composition & method & unit cell volume \\
\hline
LiMnVF6 (P42nm, Z = 2, 293 K, diffraction) & experiment & 211 Å³, or 11.72 Å³ per atom \\
MnAlGe (P4/nmm, Z = 2, diffraction) & experiment & 90.89 Å³, or 15.15 Å³ per atom \\
Sc2Cl2C (3R, R-3m, hexagonal axes, 15 atoms per cell) & experiment & 271.9 Å³, or 18.13 Å³ per atom \\
CrBr3 (hexagonal cell, R-3, hexagonal axes, 24 atoms per cell) & experiment & 617.7 Å³, or 25.74 Å³ per atom \\
TiCr2 (MgCu2 type, Fd-3m, 24 atoms per cell) & experiment & 332.2 Å³, or 13.84 Å³ per atom \\
BaY2PdO5 (P4/mbm, 18 atoms per cell, diffraction) & experiment & 248.1 Å³, or 13.78 Å³ per atom \\
Sr2Fe3Se2O3 (Pbam, Z = 2, 298 K, synchrotron powder X-ray diffraction) & experiment & 319.4 Å³, or 15.97 Å³ per atom \\
NiSn (Pbam, 32 atoms per cell, diffraction) & experiment & 520.2 Å³, or 16.26 Å³ per atom \\
Sr10(VO4)6Cl2 (apatite, P63/m, 42 atoms per cell) & experiment & 659 Å³, or 15.69 Å³ per atom \\
LuB2 (hexagonal, P6/mmm, Z = 1) & experiment & 33.8 Å³, or 11.27 Å³ per atom \\
Gd2S2O (P21/c, Z = 4, 293 K, diffraction) & experiment & 397.8 Å³, or 19.89 Å³ per atom \\
NaInAs2O7 (C2/c, Z = 8, 293 K, diffraction) & experiment & 1153 Å³, or 13.10 Å³ per atom \\
CsCrF5 (Pnma, Z = 4, 200 K, diffraction structure determination) & experiment & 476.5 Å³, or 17.02 Å³ per atom \\
Na2CuC4O4N6H6 (P2/c, Z = 2, 150 K, diffraction) & experiment & 510.6 Å³, or 11.10 Å³ per atom \\
NdCoSi (PbFCl type, P4/nmm, Z = 2) & experiment & 111.7 Å³, or 18.62 Å³ per atom \\
C15H11 (P-1, Z = 2, 150 K, diffraction) & experiment & 527.6 Å³, or 10.15 Å³ per atom \\